First-principles data

* InBr [Fm-3m]: r2SCAN meta-GGA density ρ 4.44 g/cm³, cohesive energy (E_coh) 2.58 eV per atom; vs experiment: InBr (orthorhombic, Cmcm): density 4.96 g/cm³
* GaCu2Ta [No. 225]: PET-OMAD-S (machine-learned potential) lowest zone-center optical phonon frequency (negative if imaginary) 149.5 1/cm
* beta-strontium dibromide: DFT (PBEsol) density ρ 4.205 g/cm³, average nearest-neighbor distance 3.166 Å, lattice parameter a 7.312 Å, average distance from the Br site to its 4 nearest neighbors 3.166 Å; vs experiment: SrBr2 (P4/n): density 4.21 g/cm³
* half-Heusler PtScSb [No. 216]: HSE06+D3 formation energy from the elements -1.41 eV per atom
* SnAuPd [No. 139]: PET-OMAD-S (machine-learned potential) bulk modulus K 119 GPa
* FeAs2 [Pnnm], +1.5% uniaxial strain along [100]: r2SCAN meta-GGA average volume per atom 15.1 Å³/atom; vs experiment: unstrained FeAs2 (Pnnm): volume 15.24 Å³/atom (diffraction)
* CoRuSi2 [No. 4], (100) facet, film thickness 9.1 Å: DFT (PBEsol) N(E) within ~0.2 eV of E_F 0.479 states/eV per atom
* rutile titania: HSE06 hybrid DFT calculated minimum direct band gap 3.39 eV; vs experiment: smallest direct gap 3.2 eV (rutile)
* hcp hafnium metal, under an applied pressure of 4.5 GPa: DFT (PBEsol) elastic stiffness c13 86.02 GPa, elastic stiffness c33 229.3 GPa, elastic stiffness c44 50.60 GPa, Hill-averaged Poisson ratio 0.306, longitudinal sound velocity v_l (polycrystalline) 3.808 km s⁻¹, aggregate shear-wave velocity V_S 2.013 km s⁻¹; vs experiment: Hf (hcp, P63/mmc) at ambient pressure: C44 55.7 GPa (298 K), Poisson's ratio 0.26 (298 K), longitudinal speed of sound 3671 m/s, or 3.671 km/s (293 K), transverse speed of sound 2000 m/s; Hf (hexagonal, P63/mmc) at ambient pressure: C33 197 GPa (single crystal, 298 K); Hf (α, hcp, P63/mmc) at ambient pressure: C13 66.1 GPa (single crystal, 298 K, adiabatic)
* SnAgZr [No. 186]: DFT (PBEsol) ρ_el-ph (T = 300 K, lowest-resistivity direction) 28.97 μΩ-cm, resistivity anisotropy ρ_max/ρ_min 5.06, phonon-limited electrical resistivity at 77 K from the Ziman formula 12.50 μΩ-cm, phonon-limited TCR at 300 K 0.35 % per K, Drude relaxation time at 300 K 10.0 fs, plasma frequency (PBEsol) 2.80 eV
* PbPtRhSb [No. 156]: r2SCAN meta-GGA density ρ 12.65 g/cm³, E_hull (compound itself excluded from the hull) 52 meV/atom, cohesive energy (E_coh) 4.48 eV per atom, N(E_F) 0.46 per eV per atom
* SnThI6 [No. 163]: r2SCAN+rVV10 magnetic moment per atom 0.00 μB per atom
* CuMnCr2O6 [P1]: r2SCAN meta-GGA largest atom-resolved magnetic moment 2.64 μ_B, net magnetization 0.97 T, absolute DOS spin polarization at E_F 100 %, E(lowest non-FM order) − E(FM) 7 meV per magnetic atom
* ZnBeSeTe [No. 160], +2% axial strain in the [0001] direction: DFT (PBEsol) VRH shear modulus G 34.31 GPa, aggregate Young's modulus Y (VRH) 86.54 GPa, elastic stiffness c11 113.3 GPa, elastic stiffness c12 37.78 GPa, elastic stiffness c13 29.48 GPa
* GaRbH4 [No. 216]: DFT (PBEsol) magnetic moment per atom 0.00 μB per atom
* GaScCu2O4 [No. 166], 2/2 SL: DFT (PBEsol) formation energy from the elements -1.88 eV per atom